When the (001) surface of La5Pt2 in C2/c (ending in LaPt over La) is calculated with r2SCAN, the average surface stress (fxx + fyy)/2 (positive in tension) is 0.9 N/m.
When the Ru(0001)/BeO2H2(101) interface is calculated with r2SCAN+rVV10 (remark: this method failed a lab check: work of separation), the W_sep is 0.714 J m-2.
When TaVBr6 in P-31m, #162 is calculated with r2SCAN+U+rVV10, the dNN(Ta–Br) is 2.57 angstrom and the dNN(V–Br) is 2.62 angstrom.
We ran r2SCAN on LiCeSn2 in Cmcm, #63 and found that its ρ × λ (worst axis) is 132 ×10⁻¹⁶ Ω m².
When TaV2Rh in Ama2, #40 is calculated with r2SCAN, the principal component of the electric field gradient at the tantalum site is 25.0 ×10²¹ V/m², the asymmetry parameter of the electric field gradient at Ta is 0.22, the magnitude of e²qQ/h at the Ta site is 1916 MHz, the highest-frequency Ta NQR line is 409 MHz, the principal component of the electric field gradient at the rhodium site is 0.87 ×10²¹ V/m² and the asymmetry parameter of the electric field gradient at Rh is 0.96.
We ran PET-OMat-S (machine-learned potential) on Hf2FeCo3 in P6_3/mmc, #194 and found that its ΔHf is -0.36 eV atom⁻¹.
When electrons in cinnabar (HgS) in P3221 is calculated with r2SCAN with spin–orbit coupling, the largest ratio of power factor to scattering time at 300 K with a thermopower of at least 100 μV/K in magnitude is 3.6 ×10¹⁰ W/(m K² s), the largest ratio of power factor to scattering time at 600 K with a thermopower of at least 100 μV/K in magnitude is 15 ×10¹⁰ W/(m K² s) and the largest ratio of power factor to scattering time at 900 K with a thermopower of at least 100 μV/K in magnitude is 44 ×10¹⁰ W/(m K² s).
We ran HISS on the RbScS2 (11-20) surface in R-3m, #166 (5.7 Å thick) and found that its calculated E_gap is 3.04 eV.
We ran PBEsol on TlLi2BiCl6 in R-3 and found that its ΔHf is -1.37 eV atom⁻¹.
When Na6CoSe4 in P6_3mc, #186 is calculated with r2SCAN and HSE06 (remark: signs depend on the cell's orientation), the piezoelectric constant e15 is 0.11 C/m2, the piezoelectric constant e31 is 0.16 C/m2 and the piezoelectric constant e33 is -0.46 C/m2.
We ran the study of a defect (r2SCAN, against HSE06's band edges) on an Ag_i center in MgBeSn2P4 in I-4, #82 and found that its energy of formation of the defect with the Fermi energy at the gap centre, in the growth limit that favours it is 1.82 eV and its midgap interstitial formation energy E_form relative to the elemental phase is 1.82 eV.
When GaTaO4 in I41md is calculated with r2SCAN+U, the calculated direct band gap is 2.94 eV.
We ran dielectric-dependent PBE0 on a-ZrO2 on a Ga2AsP substrate (remark: a learned potential made the glass; this method failed its lab check) and found that its calculated gate dielectric bandgap is 5.448 eV.
When Cs2Te5 in C2/m, #12 is calculated with HSE12s, the calculated Eg (direct) is 1.359 eV.
When Si5C3 in R3m, #160 (-2% axial strain in the [0001] direction) is calculated with HSE12s, the cell volume per atom is 12.1 Å3/atom.
We ran r2SCAN on CuIn3 in Pnma, #62 and found that its spectral width of the indefinite-permittivity range is 0.00 eV and its average imaginary part of the interband relative permittivity (800–2500 nm) is 94.
When Sc5Mg2Hf in I4/mmm is calculated with r2SCAN, the number of 3d electrons per scandium atom in filled states is 1.9, the barycentre of the filled part of the Sc 3d band referenced to the Fermi energy is -0.87 eV, the number of 5d electrons per hafnium atom in filled states is 3.3 and the barycentre of the filled part of the Hf 5d band referenced to the Fermi energy is -0.84 eV.
We ran r2SCAN with spin–orbit coupling on holes in InAlP2 in I-42d, #122 and found that its Seebeck coefficient α for a doping density of 1e+18/cm³ at 900 K is 720 uV/K, its Seebeck coefficient α for a doping density of 1e+19/cm³ at 900 K is 522 uV/K, its Seebeck coefficient α for a doping density of 1e+20/cm³ at 900 K is 326 uV/K and its Seebeck coefficient α for a doping density of 1e+21/cm³ at 900 K is 147 uV/K.
When Mn2FeIr9 in P4/mmm, #123 is calculated with r2SCAN, the principal component of the electric field gradient at the manganese site is -1.33 ×10²¹ V/m², the asymmetry parameter of the electric field gradient at Mn is 0.00, the magnitude of e²qQ/h at the Mn site is 10.6 MHz, the highest-frequency Mn NQR line is 3.18 MHz, the principal component of the electric field gradient at the iron site is -0.89 ×10²¹ V/m² and the asymmetry parameter of the electric field gradient at Fe is 0.00.
We ran r2SCAN on the ZnBeSi2N4 (102) surface in I-4, #82 (outermost layer ZnBeSi2N3, subsurface N and, on the other side, outermost layer N, subsurface ZnBeSi2N3) and found that its mean surface excess energy per unit area is 2.48 J m-2, its occupied surface-state energy relative to the VBM is 1.29 eV, its depth of empty surface states below the conduction band minimum is 0.58 eV and its mean tensile surface stress averaged over in-plane directions is -0.5 N/m.
When Rb2VPoSe2 in C2/m, #12 is calculated with r2SCAN, the mean sphere-integrated spin moment per V atom is 0.53 Bohr magnetons.
We ran r2SCAN+rVV10 on tetradymite Bi2Te2S and found that its cell volume per atom is 31.9 Å3/atom. As measured, Bi2Te2S (R-3m) has a volume of 32.29 Å³/atom (diffraction).
When Au5CuBi4 in I4, #79 is calculated with r2SCAN (remark: without LO-TO splitting), the maximum zone-center phonon frequency (no LO-TO splitting) is 171 cm-1.
We ran optB86b-vdW on Sn3Se4 in R-3m and found that its density is 6.04 g/cm³, its energy above the convex hull of competing phases is 8 meV atom⁻¹ and its DOS at the Fermi level is 0.41 per eV per atom.
When NaBeH3 in P2_1/c, #14 is calculated with r2SCAN, the ΔHf is -0.25 eV atom⁻¹.
When TlVS2 in Amm2 is calculated with r2SCAN, the cell volume per atom is 19.8 Å3/atom.
When Sr2Ni4ZnAs3 in P-4m2, #115 is calculated with r2SCAN, the Im ε_inter at ħω = 0.5 eV is 39, the Im ε_inter at ħω = 0.75 eV is 26, the Im ε_inter at ħω = 1 eV is 23, the Im ε_inter at ħω = 1.25 eV is 20, the Im ε_inter at ħω = 1.5 eV is 16 and the Im ε_inter at ħω = 2 eV is 12.
When Ni2Fe3Nb(PO4)6 in R3 is calculated with r2SCAN+U, the E_above_hull is 26 meV atom⁻¹ and the density is 3.61 g/cm³.
When CsRbBa3RhTa3O13 in Cmcm is calculated with r2SCAN+rVV10, the cell volume per atom is 14.6 Å3/atom.
We ran r2SCAN on Sc2P in P4/nmm, #129 (keeping the Sc2As lattice) and found that its electrical resistivity at 300 K is 53.8 μΩ-cm.
We ran r2SCAN on HfRh3Ga2 in P-3m1, #164 and found that its Im ε_inter at ħω = 0.5 eV is 33, its Im ε_inter at ħω = 0.75 eV is 25, its Im ε_inter at ħω = 1 eV is 16, its Im ε_inter at ħω = 1.25 eV is 15, its Im ε_inter at ħω = 1.5 eV is 21 and its Im ε_inter at ħω = 2 eV is 15.
We ran r2SCAN+rVV10 with HSE06 band edges on a V_Se center in delta-gallium selenide in P6_3mc, #186 (Wyckoff position 2b at (1/3, 2/3, 0.61)) and found that its zero-phonon line for hole capture in charge state -1 is 1.04 eV, its relaxation energy E_rel (hole capture, initial charge -1) is 0.39 eV, its average vibrational quantum for hole capture by a center of charge -1 is 18 meV, its Huang–Rhys factor S (lower bound, hole capture, q = -1) is 21.5, its classical energy barrier for hole capture by multiphonon emission at charge -1 is 0.27 eV and its PL band maximum ħω_max for radiative capture of a VBM hole in charge state -1 is 0.65 eV.